Calculated properties

compound  space group  case  measured  functional  remark  result
ordered Hf0.5Ti0.5C  P4/mmm  -  -  GGA-PBEsol  -  lattice constant a 3.163 Å; lattice constant c 4.457 Å; density 9.325 g/cm³; mean distance to the nearest neighbour 2.228 Å
Ca2YbBe3Si3  P-6m2  -  -  r²SCAN  -  net moment 0.0 μB/atom
diamond-cubic germanium  Fd-3m  at 1 GPa  -  GGA-PBEsol  doubtful: the gap is so narrow that the bands may be crossed or inverted  calculated smallest direct gap 0.050 eV
wurtzite silicon carbide  -  +4.5% biaxial strain in the (10-10) plane  unstrained SiC (2H, P63mc): band gap = 3.3 eV (indirect)  r²SCAN  -  calculated band gap 2.3 eV
NaAg5Se  P4/nmm  -  -  r2SCAN+rVV10, from the Fermi surface  -  mean plasma frequency 4.25 eV
B2 ScAg  Pm-3m  +3% uniaxial strain along [001]  unstrained ScAg (Pm-3m): volume = 19.86 Å³/atom (diffraction)  GGA-PBEsol  -  volume 19 Å³/atom
ordered ZnS0.5Te0.5  R3m  -  -  WC  doubtful: the gap is so narrow that the bands may be inverted  mean electron mass 0.10 m_e
Na5AuSb2  R-3m  -  -  r²SCAN  -  density 4.22 g/cm³; cohesive energy 2.29 eV/atom
KTi2OS2  P4/mmm  -  -  r²SCAN  -  volume 19 Å³/atom
K2VMo5S6  Pm  -  -  GGA-PBE  -  energy of formation -0.8 eV/atom
CaCN2 (calcium cyanamide)  R-3m  at 20 GPa  CaCN2 (R-3m) at ambient pressure: volume = 14.54 Å³/atom (diffraction)  r²SCAN  -  volume 12 Å³/atom
SrAuSi3  I4mm  -  -  r²SCAN  -  shear modulus 46 GPa; Young's modulus 119 GPa
Ta2NbCl7  I4/mmm  -  -  r2SCAN+rVV10  -  exfoliation energy 11.9 meV/Å²
HfTaFe4  P63mc  -  -  r²SCAN  -  net moment 1.3 μB/atom
CuAs2Cl  R3m  -  -  r²SCAN  -  density 4.63 g/cm³; energy above competing phases -16 meV/atom; cohesive energy 3.09 eV/atom
Hf2VCN2  P3m1  -  -  GGA-PBEsol  -  lowest optical phonon at the zone centre (negative if imaginary) 101.9 cm⁻¹